DFT results

Ca2LiAtO6 in #148 by r2SCAN shifted to the HSE06 gap -> static refractive index n(0) 1.97, high-frequency dielectric constant ε_∞ 3.90, refractive index at a wavelength of 589 nm 2.04, static electronic birefringence 0.020, Δn(589 nm) 0.036, Abbe number 17
C6H12O in #7, Mg at the C position by r2SCAN+rVV10, against HSE06's band edges -> donor CTL below the CB minimum 4.77 eV, acceptor level position above E_v 6.49 eV, depth of the deepest CTL from the closest band edge 2.39 eV
IrBa2S in #11 by r2SCAN+rVV10 -> L* value 64, a* coordinate in CIELAB color space 1, yellowness (b*) 1, C*_ab 1
LuPS4 in P-1 by r2SCAN+rVV10 shifted to the HSE06 gap -> static refractive index n(0) 2.31, high-frequency dielectric constant ε_∞ 5.33, refractive index at a wavelength of 589 nm 2.40, static electronic birefringence 0.166, Δn(589 nm) 0.191, Abbe number 19
C24H30N4O6P2 in P-1 by r2SCAN+rVV10 -> elastic modulus c44 9.4 GPa, elastic modulus c55 7.3 GPa, elastic modulus c66 12.5 GPa, elastic modulus c14 4.6 GPa, elastic modulus c15 2.3 GPa, elastic modulus c16 2.5 GPa
Ga2O3 in Pbcn, Mg on Ga's site, in the growth that favours it most by r2SCAN with HSE06 band edges (remark: further charges may be stable) -> E_f(q = 0, E_F = E_VBM) 2.42 eV, E_f(q = -1, E_F = E_VBM) 3.59 eV
BiCa2Na3O6 in #70 by r2SCAN -> phonon free energy at 50 K 54 meV atom⁻¹, phonon free energy at 100 K 52 meV atom⁻¹, phonon free energy at 200 K 42 meV atom⁻¹, phonon free energy at 298 K 24 meV atom⁻¹, phonon free energy at 600 K -71 meV atom⁻¹, phonon free energy at 1000 K -255 meV atom⁻¹
ScRb3Sb2Se6 in #12 by r2SCAN+rVV10 -> Sb quadrupolar coupling magnitude 12.3 MHz, maximum antimony nuclear quadrupole resonance (NQR) frequency 3.70 MHz
SnHg2SiAs4 in #82, T = 300 K by r2SCAN+rVV10 -> Λ_median of heat-carrying phonons 16 nm, median v_g of heat-carrying phonons 1.5 km/s, κ-weighted median phonon relaxation time 9.7 ps
Ni16EuBa15O32 in #6 by r2SCAN+U -> volume 15.6 Å3/atom
Hf2NbPt in Fm-3m by MACE-MPA-0 (machine-learned potential) -> VRH shear modulus G 78.11 GPa, polycrystalline Young's modulus (Hill) 207.8 GPa, elastic stiffness coefficient c11 297.1 GPa, elastic stiffness coefficient c12 157.0 GPa, elastic stiffness coefficient c44 83.97 GPa, ν_VRH 0.330
Mo2VHfN4 in #156, -0.5% equibiaxial strain in (0001) by r2SCAN -> relative change in the (0001) interplanar spacing 0.284 %
amorphous 77Al2O3·23MgO by r2SCAN+rVV10 (remark: a learned potential made the glass) -> mass density (ρ) 3.10 g/cm3
Pb2OF2 in #137 by r2SCAN (remark: without LO-TO splitting) -> highest-frequency Γ mode without LO–TO splitting 482 cm^-1
MgZr2ScN in #123 by PET-OMat-S (machine-learned potential) -> volume 18.4 Å3/atom
In2SrBa6 in #12 by r2SCAN -> elastic modulus c46 -1.1 GPa
beta-germanium nitride by HSE06 -> Heyd–Scuseria–Ernzerhof (HSE06) bulk modulus B 203 GPa, HSE06 shear modulus G 90 GPa, Young's modulus calculated with HSE06 235 GPa [measured: bulk modulus 218 GPa (β); Ge3N4 (Fd-3m): shear modulus 188 GPa (laser ultrasonics)]
CoScB2 in #62 by r2SCAN (remark: metallic, and in good metals electrons carry most of the heat) -> bulk modulus divided by modulus of rigidity 1.46, longitudinal elastic wave velocity (v_l) 8.61 km/s, transverse sound velocity 5.15 km/s, Debye sound velocity v_D 5.70 km/s, θ_D 787 K, minimum lattice thermal conductivity 2.3 W/m·K
AuTl2F8 in #12 by r2SCAN -> electron effective mass along a direction 25° from [10−1] 0.39 m₀, electron mass parallel to the b-axis 0.46 m₀, electron effective mass along a direction 7° from [101] 0.47 m₀
2H-vanadium ditelluride by r2SCAN+rVV10 -> number of 3d electrons per vanadium atom in filled states 3.9, centre of gravity of the occupied V 3d states with respect to the Fermi energy -1.79 eV, number of 5s electrons per tellurium atom in filled states 1.9, centre of gravity of the occupied Te 5s states with respect to the Fermi energy -11.28 eV, number of 5p electrons per tellurium atom in filled states 4.3, centre of gravity of the occupied Te 5p states with respect to the Fermi energy -2.94 eV
Nb(110) on Mg-terminated cubic perovskite-type KMgF3(001) by r2SCAN+rVV10 -> equilibrium interfacial distance d_0 2.47 angstrom
Cu7Rh3La2 in #10 by r2SCAN -> interband contribution to ε_2 at 3 eV 13, interband contribution to ε_2 at 5 eV 6.3
FeVO4 (iron vanadate) in #82 by r2SCAN+SOC -> MCA constant -0.070 MJ/m³, MAE -0.057 meV per magnetic atom
Al2Ir2FeMnV2 in #115 by r2SCAN -> d ln μ/d ln V of the magnetic moment μ 2.53, bulk modulus 228 GPa